We ran r²SCAN on Ca₃LaCu intermetallic (R3̄m, #166) and found that its atomic volume is 38.2 Å³/atom.
We ran r2SCAN+rVV10 on BiHfCl₆ (bismuth hafnium chloride) (P1̄, #2) and found that its magnetic moment is 0.00 Bohr magnetons per atom.
When B2 ScRu (Pm3̄m, #221) (-1% biaxial strain parallel to (001)) is calculated with PET-MAD-S 1.6 (machine-learned potential), the energy difference ΔE with respect to the unstrained lattice is 2.432 meV atom⁻¹ and the average in-plane stress (tensile positive) is -2.549 GPa.
When TaNbC (tantalum niobium carbide) (P3m1, #156) is calculated with MACE-MPA-0 (machine-learned potential), the bulk modulus is 259 GPa.
We ran DD-r2SCANH with spin-orbit coupling on GaAl₄Sb₅ (gallium aluminum antimonide) (Imm2, #44) and found that its DD-r²SCANH Eg(min. direct) − Eg(fundamental) is 0.30 eV.
When chalcopyrite CuInSe2 (I-42d) is calculated with r²SCAN, the lowest ω_opt(Γ) (< 0 if imaginary) is 57.58 cm-1.
We ran r2SCAN+rVV10, at 0 K, by one route on GaCr₃O₄(OH)₄ (R3m, #160) and found that its Psp is 33.5 μC/cm².
When Ca₃PdAu₂Zn₃ intermetallic (P6̄2m, #189) is calculated with PET-OMAD, Reuss's bound at 300 K (on a structure that the potential relaxed and DFT didn't), the Reuss bulk modulus at room temperature from a machine-learning interatomic potential is 56 GPa.
We ran HSE06 on LiSbS₂ (C2/c, #15) and found that its theoretical direct band gap is 0.79 eV.
We ran r2SCAN+rVV10 on phosgenite-type Pb₂(CO₃)Br₂ and found that its max. Brillouin FOM (n⁷p²/ρv) is 332.7 10⁻⁹ m² s/kg, its pressure dependence of the mean index of refraction d⟨n⟩/dP is 15.97 10⁻³ per GPa, its maximum stress-optic coefficient is 17.8 per TPa and its max. AOFM for longitudinal acoustic waves is 21.22 10⁻¹⁵ s³/kg.
When NaNO₃ (Fdd2, #43) is calculated with r²SCAN, the ρ is 2.27 g/cm³ and the cohesive energy (E_coh) is 3.86 eV/atom. Experimentally, NaNO3 (R-3c) has a cohesive energy of 1795.4 kJ/mol (enthalpy of atomisation at 298 K). Experimentally, NaNO3 (nitratine, R-3c) has a density of 2.25 g/cm³ (specific gravity).
We ran r2SCANh on Ag₂TeS₃ (Cc, #9) and found that its theoretical band gap Eg is 2.27 eV.
We ran PBE+D3(BJ) on a sheet of WSSe (180°-twisted bilayer, S-on-Se stacking) and found that its adhesion energy between the two layers is 0.378 J/m2.
We ran PBEsol on Hg₄SeTe₃ (P4̄m2, #115) and found that its Voigt–Reuss–Hill shear modulus is 13.60 GPa, its polycrystalline Young's modulus (Hill) is 36.98 GPa, its elastic modulus C11 is 67.54 GPa, its elastic modulus C12 is 26.60 GPa, its elastic modulus C13 is 38.59 GPa and its elastic modulus C33 is 52.53 GPa.
We ran r²SCAN on MgRh6P4 (P-6m2) and found that its magnetic moment is 0.00 Bohr magnetons per atom.
We ran GW (G0W0@PBE) on wurtzite ZnSe (P6₃mc, #186) and found that its theoretical smallest direct gap is 2.448 eV. As measured, it has a band gap of 2.8 eV (wurtzite).
When MnHfO3 (R3c) is calculated with r²SCAN, the ρ is 7.82 g/cm³, the E_hull (compound itself excluded from the hull) is 29 meV atom⁻¹ and the cohesive energy (E_coh) is 6.64 eV/atom.
We ran r²SCAN on YTl (Pm-3m) (on the lattice of MgTl) and found that its D(E) averaged from about 0.2 eV below to about 0.2 eV above EF is 0.543 states/eV per atom and its Fermi velocity averaged over the Fermi surface is 3.494 10⁵ m/s.
We ran r²SCAN on LaYO₂Se (P3m1, #156) and found that its maximum thickness-mode coupling k_t² for longitudinal bulk acoustic waves is 0.2 %, its maximum longitudinal piezoelectric strain coefficient is 2.3 pC/N, its maximum longitudinal piezoelectric constant e33 is 0.22 C/m², its largest transverse piezoelectric stress coefficient e31,f of a film clamped in plane is 0.30 C/m², its highest longitudinal piezoelectric g constant is 17.0 mV m/N and its maximum piezoelectric energy-harvesting FOM (e31,f)²/(ε_0ε_r) is 0.7 GPa.
We ran HSE06 on CdCN₂ (R3̄m, #166) and found that its ΔEf is 0.09 eV/atom.
We ran r2SCAN+rVV10 on K3BN2 (R-3m) and found that its ρ is 2.37 g/cm³ and its cohesive energy (E_coh) is 3.70 eV/atom.
We ran r²SCAN on Na₄CoO₄ (sodium cobalt oxide) (P2₁/c, #14) and found that its ρ is 2.92 g/cm³, its E_hull (compound itself excluded from the hull) is 31 meV atom⁻¹ and its cohesive energy (E_coh) is 3.75 eV/atom. As measured, Na4CoO4 (triclinic, P-1) has a density of 2.87 g/cm³ (directly measured, not X-ray density).
When hexagonal close-packed Zn is calculated with PBEsol, the lowest ω_opt(Γ) (< 0 if imaginary) is 82.94 cm-1.
We ran r²SCAN on Ge substituting for In (site 1 of 2) in InGa2N3 (P3m1) (1 in 6) (remark: doubtful) and found that its substitutional energy is -0.46 eV.
When NaZr₂AsTe₂ (R3̄m, #166) is calculated with PBEsol, the intrinsic coherence length ξ0 is 1009 nm, the λ⟨ω²⟩ is 111 meV², the London penetration depth λL in the clean limit is 81 nm and the ωln is 12.6 meV.
We ran r2SCAN+rVV10 on yellow-phase RbSnI3 (Pnma) and found that its atomic volume is 43.0 Å³/atom. In the lab, it shows a volume of 41.84 Å³/atom (diffraction).
We ran r2SCAN+rVV10 on Ga₃Te₄Cl (P2₁/m, #11) and found that its ΔEf is -0.55 eV/atom.
When Mg₂RuZn intermetallic (F4̄3m, #216) is calculated with r²SCAN, the bulk modulus is 101 GPa.
When c-BAs (+2.4% biaxial strain parallel to (001)) is calculated with PBE+D3, the hole eff. mass (directional harmonic avg.) is 0.216 m₀, the energy difference ΔE with respect to the unstrained lattice is 14.14 meV atom⁻¹ and the average in-plane stress (tensile positive) is 6.643 GPa.
We ran HSE06@PBE on HgZn5SeTe5 (P3m1) and found that its theoretical smallest direct gap is 0.804 eV.
When rutile-type RuO₂ is calculated with r2SCAN+rVV10, the theoretical band gap Eg is 0.00 eV. Measurements on it find a band gap of 0 eV (a metal, no gap).
We ran r²SCAN on CdNbO₃ (cadmium niobium oxide) (I4₁22, #98) and found that its ρ is 5.55 g/cm³ and its cohesive energy (E_coh) is 5.43 eV/atom.